Computed values

At the r2SCAN level, SrCsAsO3 (P2_1/c, monoclinic) shows a formation energy per atom of -2.18 eV/atom.
At the PBEsol level, SrMn2C2 (I4/mmm) (remark: doubtful: it relaxed to a cell whose proportions differ from the given one's by over 8%) shows a formation energy per atom of -0.15 eV/atom.
At the r2SCAN level, ZnSiO2 (Ima2, orthorhombic) shows a formation energy per atom of -1.74 eV/atom.
According to RPA@r²SCAN, InPd (P6/mmm, hexagonal) has a formation energy per atom of -0.54 eV/atom. As measured, InPd (Pm-3m) has a formation enthalpy of -122.8 kJ/mol (powder, 320 K, liquid-tin solution calorimetry).
At the PBEsol level, Co2Ir3NiW2 (Pm, monoclinic) shows a formation energy per atom of -0.22 eV/atom.
According to r2SCAN, Al4IrRu2Ni (R-3m, rhombohedral) has a formation energy per atom of -0.86 eV/atom.
At the r2SCAN level, Pt12MoMg3 (P4/mmm, tetragonal) shows a formation energy per atom of -0.56 eV/atom.
According to r2SCAN, PtAgRbF6 (P312, trigonal) has a formation energy per atom of -1.89 eV/atom.